DFT results

At the r2SCAN level, Ir2CrAl (space group P4/mmm) shows an energy above the convex hull of 18 meV/atom, an E$_{coh}$ per atom of 5.96 eV per atom, a Fermi-level density of states of 0.32 per eV per atom, a band value of the electronic specific heat coefficient of 2.96 mJ/(mol K²), a density of 14.19 g/cm^3 and a formation energy E$_f$ calculated with spin–orbit coupling (SOC) of -0.608 eV per atom.
At the r2SCAN+U level, monoclinic MnRhO$_4$ (space group #14) shows an energy above the convex hull of 21 meV/atom, a Fermi-level density of states of 0.11 per eV per atom, a band value of the electronic specific heat coefficient of 1.62 mJ/(mol K²) and a density of 6.24 g/cm^3.
According to r2SCAN+rVV10, harmonic, rhombohedral Tl₃PrS₃ (space group R3̄) has an upper bound over lower bound of the lowest forbidden phonon frequency range (DFT-r2SCAN, 1 if there is none) of 1.15, a ZPVE (r²SCAN) of 22.7 meV/atom and a vibrational entropy S$_{vib}$ at 298 K (r2SCAN) of 317.8 J/(mol K).
At the r2SCAN level, tetragonal SrCuGe (space group #109) shows an energy above the convex hull of 31 meV/atom, an E$_{coh}$ per atom of 3.64 eV per atom, a Fermi-level density of states of 0.42 per eV per atom, a band value of the electronic specific heat coefficient of 3.00 mJ/(mol K²) and a density of 5.41 g/cm^3.
According to r2SCAN, rhombohedral RuSi (ruthenium monosilicide) (space group #166) has a directionally averaged linear coefficient of thermal expansion (CTE) at 300 K of 7.903 ppm/K, a Grüneisen γ(300 K) of 2.261, a C$_p$ at 300 K of 44.78 J/(mol K) and an entropy at 298.15 K of 46.70 J/(mol K).
At the PBEsol+DMFT level, CaCrMnP2 (space group I-4m2) shows an electronic specific-heat coefficient γ of 48.675 mJ/(mol K²).
At the r2SCAN level, monoclinic Zr$_2$Fe$_2$GeSiC (space group #8) shows an energy above the convex hull of 65 meV/atom, an E$_{coh}$ per atom of 5.85 eV per atom, a Fermi-level density of states of 0.29 per eV per atom, a band value of the electronic specific heat coefficient of 4.76 mJ/(mol K²) and a density of 6.72 g/cm^3.
At the r2SCAN+rVV10 level, trigonal EuCd$_2$Sb$_2$ (space group #164) shows an energy above the convex hull of 0.0 meV/atom, an E$_{coh}$ per atom of 2.75 eV per atom, a Fermi-level density of states of 0.07 per eV per atom, a band value of the electronic specific heat coefficient of 0.80 mJ/(mol K²), a density of 7.04 g/cm^3 and a formation energy E$_f$ calculated with spin–orbit coupling (SOC) of -0.621 eV per atom.
At the PBEsol+DMFT level, tetragonal Co$_2$HfSi$_2$ (space group #139) (+1% uniaxial strain along [110]) shows an electronic specific-heat coefficient γ of 8.390 mJ/(mol K²).
According to r2SCAN, orthorhombic Mg$_2$Hg (space group #62) has an energy above the convex hull of 0.0 meV/atom, an E$_{coh}$ per atom of 1.52 eV per atom, a Fermi-level density of states of 0.34 per eV per atom, a band value of the electronic specific heat coefficient of 2.40 mJ/(mol K²), a density of 6.60 g/cm^3 and a formation energy E$_f$ calculated with spin–orbit coupling (SOC) of -0.274 eV per atom. In the lab, Mg2Hg (phase not stated) shows a formation enthalpy of -79.9 kJ/mol (298 K, Knudsen effusion mass spectrometry).
At the r2SCAN level, rhombohedral Pr$_2$Co$_{15}$Ga$_2$ (space group #166) shows an energy above the convex hull of 119 meV/atom, a Fermi-level density of states of 0.66 per eV per atom, a band value of the electronic specific heat coefficient of 29.4 mJ/(mol K²), a density of 8.57 g/cm^3 and a net moment of the non-4f electrons of 23.90 μB per formula unit.
According to PBEsol+DMFT, tetragonal Co$_2$NiGa (space group #123) has an electronic specific-heat coefficient γ of 68.76 mJ/(mol K²).
According to r2SCAN, orthorhombic MgTi$_2$O$_5$ (magnesium dititanate) (space group #63) has a heat capacity C$_v$ at 50 K of 18.4 J/(mol K), a heat capacity C$_v$ at 100 K of 54.4 J/(mol K), a heat capacity C$_v$ at 200 K of 112.8 J/(mol K), a heat capacity C$_v$ at 298 K of 144.8 J/(mol K), a heat capacity C$_v$ at 600 K of 181.6 J/(mol K) and a heat capacity C$_v$ at 1000 K of 192.0 J/(mol K). Experiment gives it a heat capacity of 146.65 J/(mol K) (298 K).
At the r2SCAN, harmonic, at constant volume level, rhombohedral CuTi$_3$S$_6$ (space group #148) (element: Cu) shows a r²SCAN-calculated harmonic lattice heat capacity C$_v$ at 298 K of 223 J/(mol K).
At the r2SCAN level, trigonal V$_8$Al$_4$C$_3$N (space group #164) shows an energy above the convex hull of 10 meV/atom, an E$_{coh}$ per atom of 5.63 eV per atom, a Fermi-level density of states of 0.58 per eV per atom, a band value of the electronic specific heat coefficient of 21.9 mJ/(mol K²) and a density of 5.00 g/cm^3.
At the r2SCAN+rVV10 level, Hf$_{0.52}$Al$_{0.32}$Zr$_{0.16}$O$_{1.84}$ glass (remark: a learned potential made the glass) shows a vibrational entropy at 300 K of 2.16 k_B per atom and a zero-point vibrational energy (ZPVE) of 74.3 meV/atom.
According to PBEsol+DMFT, orthorhombic V$_4$NiGa (space group #65) has an electronic specific-heat coefficient γ of 12.672 mJ/(mol K²).
At the r2SCAN level, monoclinic AlTaO$_4$ (aluminum tantalate) (space group #13) shows a lowest ω$_{opt}$(Γ) (< 0 if imaginary) of 123.7 cm-1, a directionally averaged linear coefficient of thermal expansion (CTE) at 300 K of 4.044 ppm/K, a Grüneisen γ(300 K) of 0.967, a C$_p$ at 300 K of 104.28 J/(mol K) and an entropy at 298.15 K of 86.76 J/(mol K). In the lab, AlTaO4 (C2/m) shows a heat capacity of 97.08 J/(mol K) (polycrystal, 273 K, DSC).
According to PBEsol+DMFT, orthorhombic DyNi₄Sn (space group Cmmm) has an electronic specific-heat coefficient γ of 15.576 mJ/(mol K²).
According to r2SCAN, monoclinic Ta$_4$Nb$_2$Ge$_3$C$_3$ (space group #15) has an energy above the convex hull of 22 meV/atom, an E$_{coh}$ per atom of 7.16 eV per atom, a Fermi-level density of states of 0.31 per eV per atom, a band value of the electronic specific heat coefficient of 8.9 mJ/(mol K²), a density of 11.33 g/cm^3 and a formation energy E$_f$ calculated with spin–orbit coupling (SOC) of -0.558 eV per atom.
At the r2SCAN+rVV10 level, triclinic C$_2$H$_{12}$FeN$_{10}$O$_6$ (space group #2) shows a S$_{vib}$(50 K) of 31 J/(mol K), a S$_{vib}$(100 K) of 96 J/(mol K), a S$_{vib}$(200 K) of 232 J/(mol K), a S$_{vib}$(298 K) of 350 J/(mol K), a S$_{vib}$(600 K) of 651 J/(mol K) and a S$_{vib}$(1000 K) of 942 J/(mol K).
According to r2SCAN+U, monoclinic Mg(VO)$_2$(PO$_4$)$_2$ (space group #12) has a heat capacity C$_v$ at 50 K of 26 J/(mol K), a heat capacity C$_v$ at 100 K of 86 J/(mol K), a heat capacity C$_v$ at 200 K of 183 J/(mol K), a heat capacity C$_v$ at 298 K of 242 J/(mol K), a heat capacity C$_v$ at 600 K of 324 J/(mol K) and a heat capacity C$_v$ at 1000 K of 354 J/(mol K).
According to r2SCAN, cubic Mg$_3$Ga (space group #221) has an energy above the convex hull of 45 meV/atom, an E$_{coh}$ per atom of 2.07 eV per atom, a Fermi-level density of states of 0.37 per eV per atom, a band value of the electronic specific heat coefficient of 3.48 mJ/(mol K²) and a density of 2.95 g/cm^3.
At the PET-MAD, harmonic, on a structure that the potential relaxed and DFT didn't level, orthorhombic Nb$_3$N$_4$ (space group #63) shows an upper-to-lower edge frequency ratio of the lowest phonon band gap (machine-learning potential, 1 if no gap) of 1.04, a zero-point vibrational energy (ZPVE) from a machine-learning interatomic potential of 69.5 meV/atom and a MLIP vibrational entropy S$_{vib}$ at 298 K of 121.8 J/(mol K).
At the r2SCAN level, rhombohedral Sr$_3$LaIr$_8$ (space group #160) shows an energy above the convex hull of 31 meV/atom, an E$_{coh}$ per atom of 5.97 eV per atom, a Fermi-level density of states of 0.72 per eV per atom, a band value of the electronic specific heat coefficient of 20.3 mJ/(mol K²), a density of 14.1 g/cm^3 and a formation energy E$_f$ calculated with spin–orbit coupling (SOC) of -0.449 eV per atom.
According to PBEsol+DMFT, monoclinic Mg$_3$Y$_2$Co$_2$ (space group #12) has an electronic specific-heat coefficient γ of 17.920 mJ/(mol K²).
At the PBEsol+DMFT level, cubic FeGaGe (space group #216) shows an electronic specific-heat coefficient γ of 8.736 mJ/(mol K²).
At the PBEsol, quasi-harmonic to first order, at constant pressure, with the electrons' part, if any level, orthorhombic Mg$_2$Co$_5$B$_4$ (space group #55) shows a heat capacity at constant pressure at 300 K by PBEsol of 224 J/(mol K).
At the r2SCAN level, YNi3B (space group Imma) shows an energy above the convex hull of 30 meV/atom, an E$_{coh}$ per atom of 5.31 eV per atom, a Fermi-level density of states of 0.51 per eV per atom, a band value of the electronic specific heat coefficient of 6.05 mJ/(mol K²) and a density of 6.79 g/cm^3.
According to r2SCAN, tetragonal ordered LaCoGe$_{0.5}$Si$_{0.5}$ (space group #99) has an energy above the convex hull of 56 meV/atom, an E$_{coh}$ per atom of 4.92 eV per atom, a Fermi-level density of states of 0.37 per eV per atom, a band value of the electronic specific heat coefficient of 2.64 mJ/(mol K²) and a density of 6.71 g/cm^3.
According to r2SCAN, monoclinic Ba$_8$IrPtAu$_2$ (space group #10) has an energy above the convex hull of 0.0 meV/atom, an E$_{coh}$ per atom of 3.54 eV per atom, a Fermi-level density of states of 0.46 per eV per atom, a band value of the electronic specific heat coefficient of 13.1 mJ/(mol K²), a density of 5.71 g/cm^3 and a formation energy E$_f$ calculated with spin–orbit coupling (SOC) of -0.512 eV per atom.
According to PBEsol+DMFT, TiMoN (space group P4/nmm) has an electronic specific-heat coefficient γ of 3.936 mJ/(mol K²).